Computed values

Task: estimate the GFN1-xTB (tight binding) result for SiGe in P1.
Answer: calculated widest gap in the density of states around E<sub>F</sub> 0.234 eV and calculated energy separation between the highest filled and lowest empty states 0.234 eV
When Si0.5Ge0.5 (alloy, amorphous) is measured, the optical gap is 1.45 eV (film, hydrogenated a-Si,Ge:H, about 50 at.% Ge, glow discharge, Tauc plot).

Task: estimate the GGA-PBEsol result for Cd substituting for Ga (site 1 of 2) in InGa4AlP6 in R3 (1 in 8).
Answer: calculated widest gap in the density of states around E<sub>F</sub> 1.032 eV and calculated energy separation between the highest filled and lowest empty states 0.000 eV

Task: estimate the SCAN result for a sheet of Hf2SnS3Se3.
Answer: calculated widest gap in the density of states around E<sub>F</sub> 0.753 eV and calculated energy separation between the highest filled and lowest empty states 0.753 eV

Q: What does PBE0 give for KLaO<sub>2</sub> in R-3m?
A: The calculated widest gap in the density of states around E<sub>F</sub> is 6.003 eV and the calculated energy separation between the highest filled and lowest empty states is 6.003 eV.

Q: What does mBJ give for Al<sub>2</sub>O<sub>3</sub> in R3m?
A: The calculated widest gap in the density of states around E<sub>F</sub> is 6.216 eV and the calculated energy separation between the highest filled and lowest empty states is 6.216 eV.
Experiment gives Al2O3 (phase not stated) a band gap of 9.0 eV (bulk).

Q: What does HSE06@PBE give for an As substitutional on Se (site 1 of 2) in Ge<sub>2</sub>SSe<sub>3</sub> in C2 (doped with 8.33% arsenic)?
A: The calculated widest gap in the density of states around E<sub>F</sub> is 1.307 eV, the calculated energy separation between the highest filled and lowest empty states is 1.307 eV, the total spin moment m<sub>s</sub> of the cell is 1 Bohr magnetons and the largest on-site spin moment is 0.278 Bohr magnetons.

Task: estimate the LAK result for Mg2PCl in P3m1.
Answer: calculated widest gap in the density of states around E<sub>F</sub> 2.581 eV and calculated energy separation between the highest filled and lowest empty states 2.581 eV

Task: estimate the LAK result for a nanosheet of SnScSbTe<sub>4</sub>.
Answer: calculated widest gap in the density of states around E<sub>F</sub> 0.487 eV and calculated energy separation between the highest filled and lowest empty states 0.487 eV

Task: estimate the HSE06@PBE result for a neutral Cd self-interstitial in Mg<sub>3</sub>CdTe<sub>4</sub> in P-43m (32-site supercell).
Answer: calculated widest gap in the density of states around E<sub>F</sub> 1.074 eV and calculated energy separation between the highest filled and lowest empty states 0.970 eV
As measured, Mg3CdTe4 (alloy, F-43m) has a band gap of 2.8 eV (film).

Q: What does r²SCAN+rVV10 give for a neutral Se antisite on the Te site (site 5 of 6) in WMo<sub>3</sub>Se<sub>2</sub>Te<sub>6</sub> in P3m1 (36-site supercell)?
A: The calculated widest gap in the density of states around E<sub>F</sub> is 0.423 eV and the calculated energy separation between the highest filled and lowest empty states is 0.423 eV.

Task: estimate the SCAN result for B substituting for Si (site 4 of 11) in Ge3Si11 in Imm2 (4.55% B).
Answer: calculated widest gap in the density of states around E<sub>F</sub> 0.575 eV and calculated energy separation between the highest filled and lowest empty states 0.000 eV

Q: What does HSE06@PBE give for a neutral vacancy on the Al sublattice (site 1 of 6) in Al<sub>6</sub>N<sub>5</sub>P in Cm (36-site supercell) (remark: doubtful)?
A: The calculated widest gap in the density of states around E<sub>F</sub> is 1.362 eV.

Task: estimate the DFT-LDA result for a neutral Sc antisite on the Ga site (site 1 of 2) in ScGa<sub>2</sub>Al<sub>3</sub>N<sub>6</sub> in Cm (36-site supercell).
Answer: calculated widest gap in the density of states around E<sub>F</sub> 3.379 eV and calculated energy separation between the highest filled and lowest empty states 3.379 eV

Task: estimate the PBE0 result for a neutral Sn-on-Si antisite (site 1 of 5) in Sn2Ge5Si5 in P1 (36-atom cell).
Answer: calculated widest gap in the density of states around E<sub>F</sub> 1.306 eV and calculated energy separation between the highest filled and lowest empty states 1.306 eV

Q: What does GGA-PBE give for 2H-WSe<sub>2</sub> in P6<sub>3</sub>/mmc (with +1% equibiaxial strain applied parallel to (0001))?
A: The calculated widest gap in the density of states around E<sub>F</sub> is 0.865 eV and the calculated energy separation between the highest filled and lowest empty states is 0.865 eV.
Experiment gives unstrained WSe2 (2H, P63/mmc) a band gap of 1.2 eV (bulk, indirect).

Q: What does GGA-PBEsol give for InGa<sub>2</sub>AlAs<sub>4</sub> in P-4m2?
A: The calculated widest gap in the density of states around E<sub>F</sub> is 0.379 eV and the calculated energy separation between the highest filled and lowest empty states is 0.379 eV.

Task: estimate the PBE0@PBE result for TaNbO5 in Pmm2.
Answer: calculated widest gap in the density of states around E<sub>F</sub> 4.655 eV and calculated energy separation between the highest filled and lowest empty states 4.655 eV

Q: What does rev-vdW-DF2 give for a neutral vacancy on the Sn sublattice (site 1 of 2) in MgSn<sub>3</sub>O<sub>4</sub> in Pmm2 (32-site supercell)?
A: The calculated widest gap in the density of states around E<sub>F</sub> is 0.994 eV and the calculated energy separation between the highest filled and lowest empty states is 0.000 eV.

Q: What does WC give for SnSiO<sub>4</sub> in Cmmm?
A: The calculated widest gap in the density of states around E<sub>F</sub> is 2.179 eV and the calculated energy separation between the highest filled and lowest empty states is 2.179 eV.

Q: What does HSE06@PBE give for GaAl5PAs5 in Pm?
A: The calculated widest gap in the density of states around E<sub>F</sub> is 1.997 eV and the calculated energy separation between the highest filled and lowest empty states is 1.997 eV.

Task: estimate the GGA-PBEsol result for a Sb substitutional on Cd in wurtzite CdS (doped with 5.56% antimony) (remark: doubtful: the moment doesn't fit the electron count, so bands are partly filled on this k-mesh).
Answer: calculated widest gap in the density of states around E<sub>F</sub> 0.897 eV and calculated energy separation between the highest filled and lowest empty states 0.000 eV
In the lab, undoped CdS (greenockite, P63mc) shows a band gap of 2.4 eV.

Q: What does HSE06 hybrid DFT give for a neutral vacancy on the Mg sublattice in wurtzite MgTe in P6<sub>3</sub>mc (36-site supercell)?
A: The calculated widest gap in the density of states around E<sub>F</sub> is 2.554 eV, the total spin moment m<sub>s</sub> of the cell is 2 Bohr magnetons and the largest on-site spin moment is 0.300 Bohr magnetons.
In experiments on undoped MgTe (β, wurtzite, P63mc), the band gap is 3.49 eV (direct).

Q: What does GGA-PBEsol give for neutral Li in an interstitial position in Na<sub>3</sub>AuS<sub>2</sub> in R-3c (24-site supercell)?
A: The calculated widest gap in the density of states around E<sub>F</sub> is 2.194 eV and the calculated energy separation between the highest filled and lowest empty states is 0.000 eV.

Q: What does HSE06 hybrid DFT give for an Al substitutional on Ge in GeSi<sub>5</sub> in P-3m1 (on 1 of 8 sublattice sites)?
A: The calculated widest gap in the density of states around E<sub>F</sub> is 0.874 eV and the calculated energy separation between the highest filled and lowest empty states is 0.000 eV.